Within r2SCAN meta-GGA, Sn2Ge3 (space group Imma) is found to have an electronic DOS in a window of about ±0.2 eV centered on the Fermi energy of 0.056 states/eV per atom.
Cs2Ba2PuO6 (space group C2/m) was studied in r2SCAN meta-GGA, where its E above hull equals 41 meV atom⁻¹, its cohesive energy Ec equals 4.90 eV per atom, its volumetric mass density equals 5.69 g/cm^3 and its formation enthalpy with spin-orbit coupling equals -2.608 eV per atom.
Within r²SCAN+rVV10, Sn2Sb2Te4S (space group P-3m1) is found to have an E above hull of 29 meV atom⁻¹, a cohesive energy Ec of 3.07 eV per atom, a volumetric mass density of 6.17 g/cm^3 and a formation enthalpy with spin-orbit coupling of -0.213 eV per atom.
Within SCAN+rVV10, copper-site mercury in stannite-type copper cobalt tin selenide (substitution level 1/8) (remark: doubtful) is found to have a total spin moment ms of the cell of 0.014 Bohr magnetons and a max. atomic spin moment ms of 2.273 Bohr magnetons.
NbV2Ir3 (space group P4/mmm) was studied in r2SCAN meta-GGA, where its principal component of the electric field gradient at the niobium site equals -2.36 ×10²¹ V/m², its η of the EFG at Nb equals 0.00, its magnitude of e²qQ/h at the Nb site equals 18.3 MHz, its Nb NQR frequency ν_NQR (highest line) equals 3.05 MHz, its principal component of the electric field gradient at the vanadium site equals 1.01 ×10²¹ V/m² and its η of the EFG at V equals 0.00.
Within r²SCAN+U, CaMg14FeO16 (space group Pmmm) is found to have a bulk-to-shear modulus ratio of 1.33, a longitudinal elastic wave velocity (vl) of 9.35 km s⁻¹, a transverse wave speed cT of 5.73 km s⁻¹, a mean sound speed of 6.32 km s⁻¹, a Debye temperature of 883 K and a minimal lattice thermal conductivity (k_min) of 2.5 W/m-K.
SnSTe (space group Pm) (Pm ordering, 43% unlike pairs) was studied in rev-vdW-DF2 (remark: doubtful: a label or description may not fit the structure that was computed), where its electronic DOS in a window of about ±0.4 eV centered on the Fermi energy equals 0.361 states/eV per atom and its ΔE vs. Aem2 order equals -38.76 meV atom⁻¹.
Cs3K2OsO6 (space group C2/m) was studied in r2SCAN meta-GGA, where its 2p-projected electron count per O site in the occupied bands equals 5.0 and its O 2p-band center vs. EF (occupied states) equals -3.36 eV.
TiSe (titanium monoselenide) (space group P63/mmc) was studied in HSE06 hybrid DFT, where its lowest optical-branch frequency at the BZ center (negative for an imaginary mode) equals 177.0 cm⁻¹.
K2MoBr6 (space group I4/m) was studied in r²SCAN+U+rVV10 shifted to the HSE06 gap, where its long-wavelength index of refraction equals 2.18, its high-frequency dielectric constant equals 4.73, its refractive index at a wavelength of 589 nm equals 1.54, its Δn(λ → ∞) equals 0.326, its birefringence at a wavelength of 589 nm equals 0.699 and its lowest photon energy with direct absorption coefficient α_dir ≥ 1 μm⁻¹ equals 1.53 eV.
RbS2AtO8 (space group C2/m) was studied in r2SCAN meta-GGA, where its effective mass of holes in the b direction equals 3.2 mₑ, its hole eff. mass (14° from ab-plane normal) equals 24 mₑ and its hole effective mass mh* at 14° from [100] equals 49 mₑ.
SrMn2Pt3 (space group P6/mmm) was studied in r2SCAN meta-GGA, where its abs. cross section per particle volume (small sphere in water, 400–700 nm) equals 17 μm²/μm³ and its abs. cross section per particle volume (small sphere in water, 700–1350 nm) equals 6.0 μm²/μm³.
ordered Ga0.4Al0.6N (space group I4/mmm) (at a pressure of 6 GPa) was studied in HSE06 hybrid DFT, where its computed band-gap energy equals 3.57 eV. Measurements on Ga0.4Al0.6N (alloy, P63mc) find a band gap of 5.0 eV (film, 10 K, band-edge photoluminescence peak).
the InSb (100) (F-43m)/Si2CN4 (100) (Aea2) interface was studied in r²SCAN+rVV10 with HSE06 band edges, where its valence band step from Si2CN4 to InSb equals 2.18 eV and its conduction band step from Si2CN4 to InSb equals -3.50 eV.
Within r²SCAN+rVV10 with HSE06 band edges, yttrium-site zirconium in BaY2Te4 (space group Pnma) (Wyckoff 4c, x = 0.08, y = 0.25, z = 0.9, in the chemical potential limit that most favors the defect) (remark: further charges may be stable) is found to have a formation energy (EF = Eg/2) of 0.04 eV.
a film of TaSi2 on Si (100), with Mo segregated at the interface was studied in r²SCAN with HSE06 band edges (remark: this method failed its lab check), where its n-type Schottky barrier equals 0.70 eV and its p-type Schottky barrier equals 0.42 eV.
ScAsTe (space group Pnma) was studied in r2SCAN meta-GGA, where its CBM effective mass equals 0.40 mₑ.
ScAg2Sn (space group P4/mmm) was studied in r2SCAN meta-GGA, where its computed band gap with SOC equals 0.00 eV.
Within r2SCAN meta-GGA, the (001) surface of ScRe2O6 (space group P21/c) (ending in O over O and Re) is found to have a mean in-plane tensile surface stress of 0.6 N/m.
InAl3AsBi3 (space group R3m) was studied in DFT (PBEsol), where its E_form equals 0.03 eV per atom.
Within r²SCAN + spin-orbit coupling, BaAsF (space group Cmcm) (remark: The undoped crystal's own electrons and holes change the coefficient by 10 μV/K or more up to 10²⁰ per cm³ at 300 K, up to 10²¹ at 600 K and up to 10²¹ at 900 K, and the second set's often at heavier doping and lower temperature too. Those values, of which some even have their sign reversed, hang on the overlap, and on giving electrons and holes the same relaxation time. r2SCAN can close a real gap. HSE06 gives these bands no gap) is found to have an undoped c-axis Seebeck coefficient at 300 K of -2 μV K⁻¹, an undoped c-axis Seebeck coefficient at 600 K of 1 μV K⁻¹ and an undoped c-axis Seebeck coefficient at 900 K of 2 μV K⁻¹.
Within r²SCAN+rVV10, CsBaBiI6 (space group P312) is found to have a magnitude of e²qQ/h at the Ba site of 16.4 MHz, a Ba NQR frequency ν_NQR (highest line) of 8.20 MHz, a principal component of the electric field gradient at the bismuth site of -1.34 ×10²¹ V/m², a η of the EFG at Bi of 0.00, a magnitude of e²qQ/h at the Bi site of 13.7 MHz and a Bi NQR frequency ν_NQR (highest line) of 2.28 MHz.
BaZnOSe (space group P63mc) was studied in r2SCAN meta-GGA, where its 5p-projected electron count per Ba site in the occupied bands equals 5.9, its centroid of the occupied Ba 5p PDOS (E_VBM = 0) equals -10.87 eV, its 3d-projected electron count per Zn site in the occupied bands equals 10, its centroid of the occupied Zn 3d PDOS (E_VBM = 0) equals -5.58 eV, its 2p-projected electron count per O site in the occupied bands equals 5.4 and its centroid of the occupied O 2p PDOS (E_VBM = 0) equals -1.38 eV.
Within r2SCAN meta-GGA, YCoIr4 (space group Cmmm) (at a pressure of 2.5 GPa) is found to have an electronic DOS in a window of about ±0.2 eV centered on the Fermi energy of 1.234 states/eV per atom.
Within r2SCAN meta-GGA, Sr2LaPt4Ga3 (space group P-4m2) is found to have a first-neighbor distance r(Pt–Ga) of 2.53 Å, a first-neighbor distance r(La–Pt) of 2.85 Å and a first-neighbor distance r(Sr–Pt) of 3.31 Å.
CaRh2 (space group Fd-3m) was studied in r2SCAN meta-GGA, where its average Bader charge of Ca equals 1.34 e and its average Bader charge of Rh equals -0.67 e.
Within HSE06 hybrid DFT, Na2Ni2NpS4 (space group C2/m) is found to have a computed band-gap energy of 1.78 eV.
Pb2MnReO6 (space group I4mm) was studied in r²SCAN+U, where its V/N equals 13.9 Å^3/atom.
Within r2SCAN meta-GGA, Ba8Sr2Ag (space group C2/m) is found to have an elastic stiffness C44 of 7.3 GPa, an elastic stiffness C55 of 5.8 GPa, an elastic stiffness C66 of 5.7 GPa, an elastic stiffness C15 of -1.2 GPa, an elastic stiffness C25 of -2.1 GPa and an elastic stiffness C35 of 3.6 GPa.
WPt8Zn2 (space group C2/m) was studied in r2SCAN meta-GGA, where its imaginary dielectric function ε2 (interband only) at 3 eV equals 20 and its imaginary dielectric function ε2 (interband only) at 5 eV equals 6.5.
Dy2Rh3Sn5 (space group Cmc21) was studied in r2SCAN meta-GGA, where its Dy 5d partial density of states at the Fermi level per eV per Dy atom equals 0.47, its Rh 4d partial density of states at the Fermi level per eV per Rh atom equals 0.36, its Sn 5s partial density of states at the Fermi level per eV per Sn atom equals 0.040 and its Sn 5p partial density of states at the Fermi level per eV per Sn atom equals 0.29.
Within r²SCAN+rVV10 with HSE06 band edges, calcium-site lithium in CaSn2F6 (space group P-1) is found to have a spectral width of the emission at T = 300 K (e⁻ capture, initial q = 0) of 0.68 eV.